First-principles data

When LiBaNpTe3 (space group No. 63) is calculated with r²SCAN+rVV10, the volume is 33.3 Å³/atom.
When Sc4AsS4 (space group No. 87) is calculated with DFT-PBEsol, the volume is 19.5 Å³/atom.
We ran EAM (force field) on TaCu2 (space group I4/mmm) and found that its volume is 13.4 Å³/atom.
We ran CHGNet 0.3.0 (machine-learned potential) on Cs2WOBr5 (space group No. 107) and found that its volume is 37.5 Å³/atom.
When Ca8Co (space group No. 225) (+1.5% [110] uniaxial strain) is calculated with HSE12s, the volume is 39.5 Å³/atom.
We ran r²SCAN+rVV10 on Ru3P4 (space group No. 31) and found that its volume is 13.9 Å³/atom.
We ran DFT-r2SCAN on RbBi(SCN)4 (space group P21212) and found that its volume is 20.7 Å³/atom. Experimentally, it has a volume of 20.02 Å³/atom (diffraction).
We ran DFT-r2SCAN on BaSrGdSbO6 (space group No. 2) and found that its volume is 14.9 Å³/atom.
When CsKAuP (space group No. 11) is calculated with r²SCAN+rVV10, the volume is 30.7 Å³/atom.
When Rb2NiOs3O12 (space group C2) is calculated with DFT-r2SCAN, the volume is 14.2 Å³/atom.
We ran SG4 on AgTaF6 (space group No. 132) and found that its volume is 15.1 Å³/atom. As measured, AgTaF6 (P42/mcm) has a volume of 14.98 Å³/atom (diffraction).
When V6Pt7 (space group No. 166) is calculated with DFT-PBEsol, the volume is 15.1 Å³/atom.
We ran PET-OMat-S (machine-learned potential) on VRuCoGa (space group P4mm) and found that its volume is 12.9 Å³/atom.
We ran r²SCAN+rVV10 on PrAg3Se3 (space group No. 162) and found that its volume is 24.2 Å³/atom.
We ran DFT-r2SCAN on NbSi (space group No. 38) and found that its volume is 15.9 Å³/atom.
We ran DFT-r2SCAN on Na2ZnS2 (space group No. 72) and found that its volume is 20.9 Å³/atom.
When LiPaNi4 (space group No. 216) is calculated with DFT-r2SCAN, the volume is 13.3 Å³/atom.
We ran DFT-PBEsol on Au2Ga (space group P63/mmc) and found that its volume is 16.7 Å³/atom. As measured, Au2Ga (Cmc21) has a volume of 16.81 Å³/atom (diffraction).
We ran r²SCAN+rVV10 on Na3(BH4)2 (space group No. 166) and found that its volume is 11.7 Å³/atom.
When KAlGe (space group P-6m2) is calculated with DFT-r2SCAN, the volume is 28.9 Å³/atom.
When Rb2SeBr4 (space group I4/mmm) is calculated with r²SCAN+rVV10, the volume is 36.6 Å³/atom.
We ran DFT-PBEsol on La4Bi3Te (space group No. 13) and found that its volume is 34.6 Å³/atom.
We ran DFT-r2SCAN on Sc2SiI2 (space group No. 166) and found that its volume is 29.2 Å³/atom.
When Fr2Li3GaO4 (space group No. 72) is calculated with DFT-r2SCAN, the volume is 15.6 Å³/atom.
When Ti10C9Sb2 (space group R-3m) is calculated with DFT-r2SCAN, the volume is 12.3 Å³/atom.
We ran r²SCAN+rVV10 on NdUBr6 (space group No. 38) and found that its volume is 29.9 Å³/atom.
When ordered GaTe0.75Se0.25 (space group No. 156) is calculated with rVV10, the volume is 30.2 Å³/atom.
When MoGe2 (space group No. 180) (biaxial ε_∥ = -1.5%, (0001) plane) is calculated with r²SCAN+D3(BJ)-ATM, the volume is 14.6 Å³/atom. Measurements on unstrained MoGe2 (Pnma) find a volume of 15.65 Å³/atom (diffraction).
We ran DFT-r2SCAN on ErMn12 (space group No. 119) and found that its volume is 15.8 Å³/atom. When ErMn12 (I4/mmm) is measured, the volume is 13.30 Å³/atom (diffraction).
When AlB4N5 (space group I-4m2) (at 2.5 GPa) is calculated with DFT-r2SCAN, the volume is 6.6 Å³/atom.
We ran DFT-r2SCAN on Mn2RhCu3 (space group No. 123) and found that its volume is 12.8 Å³/atom.
We ran DFT-r2SCAN on La3Pd4 (space group R-3) and found that its volume is 23.5 Å³/atom.